Calculated properties

Within r2SCAN, tetragonal CaAu$_2$Si$_2$ (I4/mmm, no. 139) is found to have a r2SCAN resistivity of a square wire of width 8 nm at 300 K of 25.7 uOhm cm.

YAlO2S (P4mm) was studied in r2SCAN, where its calculated band gap E$_g$ equals 4.03 eV.

Within HSE06, tetragonal PbFe$_2$S$_4$ (I4/m, no. 87) is found to have a lowest optical-branch frequency at the BZ center (negative for an imaginary mode) of -60.99 cm^-1.

Within HSE06, monoclinic MnFe$_3$Te$_4$ (Cm, no. 8) is found to have a calculated min. direct gap of 1.51 eV and a calculated band gap in the presence of spin-orbit coupling of 1.33 eV.

tetragonal HfTi$_2$Zn (P4/mmm, no. 123) was studied in r2SCAN, where its bare Drude plasma energy equals 2.56 eV, its minimum unscreened plasma energy over polarizations equals 2.25 eV, its lowest bulk plasmon energy equals 6.65 eV, its localized surface plasmon resonance quality factor −ε$_1$/ε$_2$ at 633 nm equals 0.18, its percentage of solar radiation absorbed by an opaque slab equals 40 % and its daylight transmittance of a 10 nm film equals 22 %.

triclinic K$_2$VSeS$_2$ (P$\bar{1}$, no. 2) was studied in HSE06, where its calculated band gap E$_g$ equals 1.94 eV.

Ta3SCl7 (Cm) was studied in r2SCAN+rVV10, where its hull distance equals 0.0 meV per atom, its energy of cohesion equals 4.96 eV per atom, its density ρ equals 5.68 g/cc and its ΔH$_f$ (incl. SOC) equals -1.568 eV per atom.

Within r2SCAN, BiSnO2F (P21/m) is found to have an average net Bader charge per Bi atom of 2.01 e, an average net Bader charge per Sn atom of 1.36 e, an average net Bader charge per O atom of -1.28 e and an average net Bader charge per F atom of -0.81 e.

monoclinic NiTi$_6$N$_3$ (P2$_1$/m, no. 11) was studied in r2SCAN, where its Ni 3d orbital occupancy per atom equals 8.8, its occupied Ni 3d band centre relative to E$_F$ equals -2.37 eV, its Ti 3d orbital occupancy per atom equals 2.7, its occupied Ti 3d band centre relative to E$_F$ equals -2.28 eV, its N 2p orbital occupancy per atom equals 4.1 and its occupied N 2p band centre relative to E$_F$ equals -5.35 eV.

Experimentally, Ta2C (P-3m1) has a volume of 13.77 Å³/atom (293 K, diffraction). Within r2SCAN+SOC, anti-CdI2-type Ta$_2$C is found to have a mean atomic volume of 13.8 Å³ per atom.

hexagonal V$_3$SiS$_6$ (P6$_3$/mcm, no. 193) was studied in r2SCAN, where its V$_{zz}$(Si) equals 0.27 ×10²¹ V/m², its silicon electric field gradient (EFG) asymmetry parameter equals 0.00, its V$_{zz}$(S) equals 6.89 ×10²¹ V/m², its sulfur electric field gradient (EFG) asymmetry parameter equals 0.14, its magnitude of the S quadrupole coupling constant equals 11.6 MHz and its highest nuclear quadrupole resonance frequency of sulfur equals 5.80 MHz.

Within HSE06, TlYbO2 (R-3m) is found to have a CBM effective mass of 0.48 m0.

Within r2SCAN, rhombohedral CuAu$_6$ (R$\bar{3}$m, no. 166) is found to have a density of states at the Fermi level of 0.27 per eV per atom.

A neutral missing Ir atom in rhombohedral Ca$_2$IrSi (R3m, no. 160) (supercell of 28 atoms) was studied in BEEF-vdW, where its electronic density of states near the Fermi level (within about 0.4 eV) equals 0.768 states/eV per atom.

In the lab, SnO2 (P42/mnm) shows a volume of 11.92 Å³/atom (diffraction). tetragonal SnO$_2$ (I$\bar{4}$2d, no. 122) was studied in r2SCAN, where its mean atomic volume equals 22.4 Å³ per atom.

BiGeTe3 (C2/m) was studied in HSE06 + spin-orbit coupling, where its 300 K undoped thermopower along the axis of third-highest σ equals 81 μV K⁻¹, its 600 K undoped thermopower along the axis of third-highest σ equals 78 μV K⁻¹ and its 900 K undoped thermopower along the axis of third-highest σ equals 83 μV K⁻¹.